- CaZrF6 (P42/m): PBEsol computed least direct gap 6.63 eV
- NiAs-type MgTe: HSE06 computed least direct gap 2.75 eV, density 4.83 g/cm³, energy above competing phases 51 meV/atom; vs measured: MgTe (wurtzite, P63mc): density = 3.85 g/cm³; MgTe (zincblende, F-43m): band gap = 3.4 eV (direct, low temperature)
- LuCuS2 (Pnma): HSE06 computed least direct gap 2.77 eV
- BeCsNbO4 (F-43m): HSE06 computed least direct gap 5.95 eV
- I6PtRb2 (P4/mnc): PBE computed least direct gap 0.83 eV; vs measured: I6PtRb2 (Fm-3m): band gap = 1.33 eV (powder)
- CuGe2P3 (Imm2): HSE06 computed least direct gap 0.57 eV, density 4.34 g/cm³, energy above competing phases 7 meV/atom; vs measured: CuGe2P3 (E1, F-43m): optical gap = 0.9 eV (powder, 300 K, diffuse reflection); CuGe2P3 (phase not stated): density = 4.318 g/cm³
- Cs2TlAlH6 (Fm-3m): HSE06 computed least direct gap 2.67 eV, density 4.81 g/cm³, energy above competing phases 81 meV/atom
- tetragonal Na3SbS4 (P-421c): HSE06 computed least direct gap 3.10 eV
- F9Ga2Tl (P321): HSE06 computed least direct gap 5.48 eV
- hematite (Fe2O3): HSE06+D3 computed least direct gap 3.43 eV, density 5.36 g/cm³; vs measured: smallest direct gap = 2.58 eV (corundum, photoelectrochemical spectral response), density = 5.25 g/cm³ (288 to 293 K)
- BiRbS2 (P63/mmc): HSE06 computed least direct gap 2.32 eV
- Cl6Mo4S8Zn3 (P312): HSE06 computed least direct gap 2.28 eV
- Br2I3Ta (P-1): HSE06 computed least direct gap 2.08 eV
- RbNi(SeH)Se (P21/m): r²SCAN computed least direct gap 0.86 eV
- AlF6K2Rb (Fm-3m): HSE06 computed least direct gap 8.13 eV, density 2.92 g/cm³, energy above competing phases 61 meV/atom
- BaHInPb (P3m1): HSE06 computed least direct gap 0.20 eV